Simulation summary

crystal  symmetry  system  experimental value  method  remark  result
La₂Rh₂CuGe₃  Amm2  -  -  r2SCAN  -  calculated band gap 0.00 eV
Cs₂ScAlTe₄  C2  -  -  r2SCAN  -  volume 43.8 Å³/atom
KCuAuBr₆  P1  -  -  r2SCAN+rVV10  -  electron mass (at 18° from [10−1]) 2.7 m_e; electron mass (at 28° from [111]) 5.0 m_e
CuF₂  Cmmm  -  -  r2SCAN+U  -  mean Bader charge (Cu) 1.45 e; mean Bader charge (F) -0.72 e
BaMgMnS₃  Cmcm  -  -  r2SCAN  -  electron density of states mass 0.69 m_e; effective density of conduction states at 300 K 1.4e+19 per cm³; distance to the next conduction band of its spin 0.41 eV; hole mass 2.8 m_e; hole density of states mass 6.7 m_e; effective density of valence states at 300 K 4.4e+20 per cm³
Ir₅Rh  Amm2  (110)-oriented surface, 3.5 Å slab  -  r2SCAN  -  density of states within about 0.2 eV of the Fermi level 1.357 states/eV per atom
TaRhCoZn  I4̄m2  under 10 GPa  -  HSE06  -  density of states within about 0.2 eV of the Fermi level 0.243 states/eV per atom; mean Fermi velocity 7.251 10⁵ m/s
RbK3Na2As2  P3m1  -  -  r2SCAN+rVV10  -  volume 32.5 Å³/atom
amorphous germanium-antimony-sulfur (8 at.% Ge, 24 at.% Sb and 68 at.% S)  -  -  -  r2SCAN+rVV10  a learned potential made the glass  mean Born charge (Ge) 2.74 e; mean Born charge (S) -1.44 e; mean Born charge (Sb) 3.18 e
Cs₄YF₇  C2/m  -  -  r2SCAN  -  electron effective mass 0.59 m_e
UBC  Cmcm  -  -  r2SCAN  -  plasma frequency 1.87 eV; rms Fermi velocity 1.45 ×10⁵ m/s; resistivity times mean free path 22.2 ×10⁻¹⁶ Ω m²; lowest plasma frequency 1.56 eV; highest plasma frequency 2.03 eV; resistivity times mean free path along best axis 19.8 ×10⁻¹⁶ Ω m²
PbSiF6  R-3m  (10-10) surface  -  r2SCAN+rVV10  -  surface energy 0.46 J/m2
CaNbRu₂  P4/mmm  -  -  r2SCAN  -  states at the Fermi level 0.36 per eV per atom
CoNi₅Pt₂  C2/m  -  -  r2SCAN  -  states at Fermi level with spin-orbit coupling 1.02 per eV per atom; cohesive energy with spin-orbit coupling 4.79 eV/atom
half-Heusler TiNiSn  F4̄3m  -  volume 17.44 Å³/atom (diffraction)  vdW-DF2  -  volume 18.8 Å³/atom
permingeatite (Cu₃SbSe₄)  -  -  density 6 g/cm³ (298 K, pycnometric)  r2SCAN  -  density 5.76 g/cm³; energy above competing phases -6 meV/atom; cohesive energy 3.28 eV/atom; states at Fermi level 0.24 per eV per atom
PdF2-type CoF₂  -  -  -  r2SCAN+U  -  elastic constant (C11) 196 GPa; elastic constant (C12) 94.3 GPa; elastic constant (C44) 50.8 GPa
TaNiB2  Pnma  -  -  HSE06+SOC  -  undoped Seebeck coefficient (300 K) 3 μV/K; undoped Seebeck coefficient (600 K) 8 μV/K; undoped Seebeck coefficient (900 K) 11 μV/K
C₁₄H₁₆MnN₂O₆  P2₁/c  -  -  r2SCAN+rVV10  -  mean Bader charge (N) -1.36 e; mean Bader charge (H) 0.21 e; mean Bader charge (Mn) 1.60 e; mean Bader charge (C) 0.40 e; mean Bader charge (O) -1.29 e
ZrTaCu2Ge4  P4mm  -  -  r2SCAN  -  absorption of a small sphere in water (400 to 700 nm) 11 μm²/μm³; absorption of a small sphere in water (700 to 1350 nm) 3.2 μm²/μm³
MgCuAl₃  P2₁/m  -  -  r2SCAN  -  plasma frequency 6.48 eV; rms Fermi velocity 9.36 ×10⁵ m/s; resistivity times mean free path 11.9 ×10⁻¹⁶ Ω m²; lowest plasma frequency 5.50 eV; highest plasma frequency 7.09 eV; resistivity times mean free path along best axis 10.0 ×10⁻¹⁶ Ω m²
P63/mcm Sc5Ge3(0001) on R3m InSe(0001)  -  -  -  r2SCAN+rVV10  -  shortest distance across 2.57 Å; interface dipole -2.83 eV
Sc4Ni3Rh  Pmmm  -  -  r2SCAN  -  resistivity times mean free path along worst axis 10.7 ×10⁻¹⁶ Ω m²
CsGdMo₂O₈  P2/c  -  -  r2SCAN  -  mean on site force constant (Cs) 25 N/m; mean on site force constant (Gd) 200 N/m; mean on site force constant (Mo) 916 N/m; mean on site force constant (O) 249 N/m